Computed values

Task: estimate the r²SCAN with HSE06 band edges result for ScCo deposited on InAs(001) (remark: this method failed its lab check).
Answer: electron barrier -0.69 eV and hole barrier 0.94 eV

Task: estimate the r²SCAN+U result for monoclinic CuCr(PO$_{4}$)$_{2}$ (space group P2$_{1}$/m).
Answer: electron density of states mass 7.9 m_e, effective density of conduction states at 300 K 5.6e+20 per cm³, distance to the next conduction band of its spin 0.00 eV, hole mass 2.5 m_e, hole density of states mass 4.4 m_e and effective density of valence states at 300 K 2.3e+20 per cm³

Task: estimate the r²SCAN result for rhombohedral BaMg$_{2}$Au$_{2}$Sn$_{2}$ (space group R-3m).
Answer: mean Bader basin volume (Ba) 30.0 Å³, mean Bader basin volume (Mg) 6.7 Å³, mean Bader basin volume (Au) 32.2 Å³ and mean Bader basin volume (Sn) 33.9 Å³

Q: What does r²SCAN give for rhombohedral CaRuIr$_{2}$Ga$_{4}$ (space group R-3m)?
A: The plasma frequency is 3.85 eV, the rms Fermi velocity is 5.16 ×10⁵ m/s, the resistivity times mean free path is 20.1 ×10⁻¹⁶ Ω m², the lowest plasma frequency is 1.47 eV, the highest plasma frequency is 4.60 eV and the resistivity times mean free path along best axis is 14.9 ×10⁻¹⁶ Ω m².

Task: estimate the r²SCAN result for tetragonal YFeCoP$_{2}$ (space group I-4m2).
Answer: shear modulus 86.2 GPa, Young's modulus 213 GPa, Poisson ratio 0.24, density 6.34 g/cm³, hydrostatic bulk modulus 134 GPa and universal anisotropy index 0.82

Task: estimate the r²SCAN+rVV10 result for Tl2Ag2PuTe4 (space group C2/m).
Answer: largest spin moment within a sphere 4.72 μB

Task: estimate the r²SCAN result for rhombohedral In$_{3}$GaO$_{6}$ (space group R-3) (at a temperature of 300 K).
Answer: lattice thermal conductivity 12 W/(m K), isotopically pure lattice thermal conductivity 12 W/(m K), lattice thermal conductivity in 100 nm grains 6.0 W/(m K), lattice thermal diffusivity 4.4 mm²/s, isochoric heat capacity 2.67 MJ/(m³ K) and heat capacity weighted anharmonic linewidth percent of frequency 2.0

Task: estimate the PBEsol+DMFT result for orthorhombic Fe$_{3}$Pt$_{4}$Al (space group Pmmm).
Answer: largest lasting moment of a d shell in the paramagnet 2.549 μB and largest instantaneous moment of a d shell 2.774 μB

Q: What does r²SCAN+U+rVV10 give for monoclinic NiMo$_{2}$O$_{7}$ (space group C2)?
A: The energy of formation is -1.69 eV per atom.

Q: What does r²SCAN give for monoclinic V$_{2}$RuIr (space group P2$_{1}$/m)?
A: The shear modulus is 103 GPa, the Young's modulus is 274 GPa, the Poisson ratio is 0.33, the density is 12.1 g/cm³ and the hydrostatic bulk modulus is 264 GPa.

Task: estimate the r²SCAN result for the (110) facet of cubic Sr$_{6}$In$_{2}$N (space group Fm-3m) (terminated by 2 Sr over Sr$_{2}$In$_{2}$N).
Answer: outer atoms move out from slab middle (Sr) -0.08 Å

Task: estimate the r²SCAN with HSE06 band edges result for a S-for-O substitution ($\mathrm{S_{O}}$) in tetragonal Ge$_{3}$O$_{4}$ (space group P4$_{2}$/mbc) (8g position, fractional coordinates 0.33, 0.83, 0.25, growth environment where the defect forms most readily) (remark: further charges may be stable).
Answer: formation energy with Fermi level in mid gap 1.38 eV

Task: estimate the r²SCAN+rVV10 result for a HfRu(110) (Pm-3m)/Ge(110) (Fd-3m) stack (remark: this method failed a lab check: work of separation).
Answer: work of separation 3.31 J/m²

Task: estimate the r²SCAN result for YZnPb (space group P63/mmc) (-0.75% biaxial strain in the (11-20) plane).
Answer: lattice constant a 4.508 Å, lattice constant c 16.17 Å, density 8.388 g/cm³, mean distance to the nearest neighbour 2.837 Å, shortest distance from Zn to its first shell of neighbours 2.717 Å and longest distance from Zn to its first shell of neighbours 2.947 Å

Q: What does GGA-PBEsol give for trigonal Hf$_{3}$VC$_{2}$Si$_{2}$ (space group P3m1)?
A: The energy of formation is -0.75 eV per atom.

Q: What does PET-OMAD-S (machine-learned potential) give for WP (space group I41md)?
A: The volume is 14.3 Å³ per atom.
In experiments on WP (Pnma), the volume is 14.39 Å³/atom (diffraction).

Task: estimate the r²SCAN result for Sr2NiPtIn4 (space group Amm2) (remark: metallic, and in good metals electrons carry most of the heat).
Answer: bulk over shear modulus 1.86, longitudinal sound speed 3.53 km/s, transverse sound speed 1.97 km/s, mean sound speed 2.20 km/s, Debye temperature 227 K and minimum lattice thermal conductivity 0.50 W/(m K)

Q: What does vdW-DF3-opt1 give for monoclinic Sr$_{2}$SnO$_{4}$ (space group P2$_{1}$/m) (P = 4 GPa)?
A: The computed band gap is 2.62 eV.
As measured, Sr2SnO4 (Cmce) at ambient pressure has an optical gap of 4.6 eV (roughly, at an unstated temperature, by optical absorption).

Task: estimate the r²SCAN result for the (110) facet of CrB-type ZrPd.
Answer: work function 4.24 eV

Q: What does BEEF-vdW give for the (100) facet of tetragonal Na$_{2}$InGaSe$_{4}$ (space group I-4) (13.4 Å thick film)?
A: The surface electron affinity is 4.32 eV.

Q: What does r²SCAN give for orthorhombic V$_{2}$WIr$_{5}$ (space group Pbam)?
A: The volume is 14.1 Å³ per atom.

Q: What does r²SCAN+rVV10 give for rhombohedral Ba$_{2}$Rh$_{2}$Ga (space group R-3m)?
A: The log moment slope with log volume is -0.81 and the hydrostatic bulk modulus is 18.8 GPa.

Task: estimate the MACE-MPA-0 (machine-learned potential) result for OsBi6O12 (space group R-3).
Answer: volume 15.4 Å³ per atom

Task: estimate the r²SCAN result for tetragonal CdZnSi$_{2}$As$_{4}$ (space group I-4).
Answer: hole mass (harmonic mean over directions) 0.202 m_e